{"compound": "orthorhombic chrome carbide", "method": "HSEsol", "spin moment of Cr [μB]": 2.21, "spin moment of C [μB]": 0.17}
{"compound": "OsYRa2O6", "space_group": "Fm-3m, No. 225", "method": "r²SCAN", "electron density of states mass [m_e]": 1.3, "effective density of conduction states at 300 K [per cm³]": 3.6e+19, "distance to the next conduction band of its spin [eV]": 0.58, "hole mass [m_e]": 2.4, "hole density of states mass [m_e]": 3.5, "effective density of valence states at 300 K [per cm³]": 1.6e+20}
{"compound": "Hf3ScC2Se2", "space_group": "P3m1, No. 156", "method": "r²SCAN", "interband ε2 (3 eV)": 9.8, "interband ε2 (5 eV)": 10}
{"compound": "Y8Ge3PSe4", "space_group": "R-3m, No. 166", "method": "r²SCAN", "mean Bader charge (Y) [e]": 1.78, "mean Bader charge (Ge) [e]": -2.10, "mean Bader charge (P) [e]": -1.97, "mean Bader charge (Se) [e]": -1.49}
{"compound": "WScBaNaO6", "space_group": "F-43m, No. 216", "system": "(100) surface plane", "method": "r²SCAN", "surface ionization energy [eV]": 4.7}
{"compound": "Hf4N", "space_group": "Pm-3m, No. 221", "system": "-1.5% uniaxial strain along [001]", "method": "HSE", "lowest optical phonon at the zone centre (negative if imaginary) [cm⁻¹]": 82.63}
{"compound": "In3Mg5", "space_group": "Fmmm, No. 69", "method": "r²SCAN", "mean Bader charge (Mg) [e]": 1.29, "mean Bader charge (In) [e]": -2.15}
{"compound": "Sr2ZnSbP", "space_group": "P21/m", "system": "Mn on Zn's site, in the growth that favours it most", "method": "r2SCAN+rVV10 with HSE06 band edges", "formation energy with Fermi level at valence band top (charge +2) [eV]": 1.61, "formation energy with Fermi level at valence band top (charge -1) [eV]": 1.58}
{"compound": "CsCl-type ruthenium aluminide", "system": "-1.5% biaxial strain in the (110) plane", "method": "vdW-DF3-opt2", "volume [Å³/atom]": 13, "experimental value": "unstrained RuAl (Pm-3m): volume = 13.39 Å³/atom (diffraction)"}
{"compound": "NbGaCa2O6", "space_group": "C2/m, No. 12", "method": "r²SCAN", "energy above hull [meV/atom]": 18, "cohesive energy [eV/atom]": 6.00, "density [g/cm³]": 4.88}
{"compound": "Al2MgTe2Se2", "space_group": "C2, No. 5", "method": "r2SCAN+rVV10 and r2SCAN", "remark": "signs depend on the cell's orientation", "piezoelectric stress coefficient (e34) [C/m²]": -0.11, "piezoelectric stress coefficient (e36) [C/m²]": 0.02}
{"compound": "Cr3NiP6Te2O24", "space_group": "P1, No. 1", "method": "r2SCAN+U", "electron density of states mass [m_e]": 14, "effective density of conduction states at 300 K [per cm³]": 1.4e+21, "distance to the next conduction band of its spin [eV]": 0.56, "distance to the conduction bottom of the other spin [eV]": 0.28, "hole mass [m_e]": 28, "hole density of states mass [m_e]": 7.6}
{"compound": "SnCa2Br6", "space_group": "R-3m, No. 166", "method": "r2SCAN+rVV10 shifted to the HSE06 gap", "onset of direct absorption at 1 per μm [eV]": 3.30, "calculated onset above band gap [eV]": 0.26, "onset of direct absorption at 10 per μm [eV]": 4.22, "direct absorption at 589 nm [per μm]": 0.00, "efficiency of an ideal solar cell 0.5 μm thick by direct absorption [%]": 1.9}
{"compound": "Sr2TeO5", "space_group": "Cmcm, No. 63", "method": "r2SCAN+SOC", "valence spin splitting [meV]": 0.00, "valence spin splitting coefficient α [eV Å]": 0.00, "conduction spin splitting [meV]": 0.00, "conduction spin splitting coefficient α [eV Å]": 0.00}
{"compound": "Mn3V2Si", "space_group": "Cmmm, No. 65", "method": "r²SCAN", "nearest neighbours (V–Mn) [Å]": 2.54, "nearest neighbours (Mn–Si) [Å]": 2.58}
{"compound": "AlSc2Sb", "space_group": "Cmcm, No. 63", "method": "r2SCAN+SOC", "density of states within about 0.2 eV of the Fermi level [states/eV per atom]": 0.493}
{"compound": "SnNiAu2", "space_group": "P4/mmm, No. 123", "method": "HSE", "volume [Å³/atom]": 17}
{"compound": "PtMn3", "space_group": "P6_3/mmc, No. 194", "method": "r²SCAN", "absorption of a small sphere in water (400 to 700 nm) [μm²/μm³]": 12, "absorption of a small sphere in water (700 to 1350 nm) [μm²/μm³]": 5.0}
{"compound": "Ge3S2Te4", "space_group": "P3m1, No. 156", "system": "+0.5% biaxial strain in the (0001) plane", "method": "MVS", "density of states within about 0.2 eV of the Fermi level [states/eV per atom]": 0.455}
{"compound": "TcUCd2O8", "space_group": "Cmmm, No. 65", "method": "r²SCAN", "electron density of states mass [m_e]": 7.1, "effective density of conduction states at 300 K [per cm³]": 4.7e+20, "distance to the next conduction band of its spin [eV]": 0.01, "hole mass [m_e]": 2.0, "hole density of states mass [m_e]": 2.1, "effective density of valence states at 300 K [per cm³]": 7.5e+19}
{"compound": "GeSb2Te4 (0001) (R-3m) on CaBr2 (100) (Pnnm)", "method": "r2SCAN+rVV10", "work of separation [J/m²]": 0.12, "shortest distance across [Å]": 3.74, "interface dipole [eV]": -0.14}
{"compound": "CuPt6Pd", "space_group": "Fm-3m, No. 225", "method": "r²SCAN", "volume [Å³/atom]": 15}
{"compound": "amorphous Mg0.6Al0.4O1.2 on InGaP2", "method": "r2SCAN with hybrid band edges", "remark": "a learned potential made the glass; this method failed its lab check", "electron barrier [eV]": 1.667, "hole barrier [eV]": 2.991}
{"compound": "C12H19BO4", "space_group": "P-1, No. 2", "method": "r2SCAN+rVV10", "electron mass (at 8° from [101]) [m_e]": 6.4, "electron mass (at 18° from [10−1]) [m_e]": 13}